DFT results

Q: What does r²SCAN give for MnFeRh<sub>4</sub>Ga<sub>2</sub> (P4/mmm, #123)?
A: The field gradient Vzz (Mn) is -0.19 ×10²¹ V/m², the field gradient's asymmetry (Mn) is 0.00, the quadrupole coupling size (Mn) is 1.49 MHz, the highest NQR line (Mn) is 0.448 MHz, the field gradient Vzz (Fe) is 0.50 ×10²¹ V/m² and the field gradient's asymmetry (Fe) is 0.00.

Task: estimate the EAM (force field) result for TiMo<sub>7</sub> (P4/mmm, #123) (-2% biaxial strain in the (001) plane).
Answer: lowest optical phonon at the zone centre (negative if imaginary) 157.7 cm⁻¹

Q: What does r²SCAN give for Ag2PdCr2S6 (C2/m) (at 600 K)?
A: The cubic forces at classical thermal displacements percent of harmonic is 24, the four phonon percent of heat carrying phonons scattering is 25 and the tunnelling percent of conductivity is 8.

Task: estimate the GGA-PBEsol result for Y<sub>3</sub>LuCo<sub>4</sub> (Cm, #8) (at 5 GPa).
Answer: density of states within about 0.2 eV of the Fermi level 0.834 states/eV per atom

Task: estimate the r²SCAN result for B20 CoSi (P213).
Answer: density 6.86 g/cm³, energy above competing phases -104 meV/atom, cohesive energy 5.18 eV/atom and states at Fermi level 0.14 per eV per atom
Measurements on it find a density of 6.65 g/cm³ (cubic).

Q: What does r²SCAN give for La(SeO<sub>3</sub>)<sub>2</sub> (P2<sub>1</sub>/c, #14)?
A: The energy above hull is 95 meV/atom, the cohesive energy is 4.52 eV/atom and the density is 4.44 g/cm³.

Task: estimate the r²SCAN result for La<sub>5</sub>Ru<sub>2</sub>Ag (I4/mcm, #140).
Answer: calculated band gap 0.00 eV

Task: estimate the optB86b-vdW result for Mn3Al2Si3O12 (Ia-3d).
Answer: formation energy -2.57 eV per atom
In experiments on it, the formation enthalpy is -5695 kJ/mol (polycrystal).

Q: What does GGA-PBEsol give for CsNaCdTe<sub>2</sub> (I-4m2, #119) (remark: doubtful)?
A: The mean electronic relative permittivity is 6.296 and the long-wavelength refractive index (mean over directions) is 2.509.

Q: What does r²SCAN give for a (112)-oriented CsAgF<sub>2</sub> surface (P4/mmm, #123) (remark: perhaps lowered by a distortion)?
A: The surface energy is 0.22 J/m².

Task: estimate the HSE result for In<sub>2</sub>Au<sub>3</sub>As<sub>5</sub> (R3m, #160).
Answer: formation energy 0.12 eV per atom

Q: What does AM05 give for HfZrTiN2 (Cm)?
A: The calculated band gap is 0.00 eV.

Task: estimate the GGA-PBEsol result for Cu<sub>2</sub>ZnSnS<sub>4</sub> (I-4, #82) (+0.8% biaxial strain in the (110) plane).
Answer: energy relative to the unstrained cell 0.962 meV/atom and mean in-plane stress, positive in tension 1.086 GPa

Task: estimate the r²SCAN result for CaRuIr<sub>2</sub>Ga<sub>4</sub> (R-3m, #166).
Answer: states at Fermi level with spin-orbit coupling 0.38 per eV per atom

Task: estimate the GGA-PBEsol result for Co8Pd3 (C2/m).
Answer: calculated band gap 0.00 eV

Q: What does r²SCAN give for BaIn<sub>2</sub>Ga<sub>2</sub> (I4/mmm, #139)?
A: The width of hyperbolic range is 0.00 eV and the mean interband ε2 from 800 to 2500 nm is 30.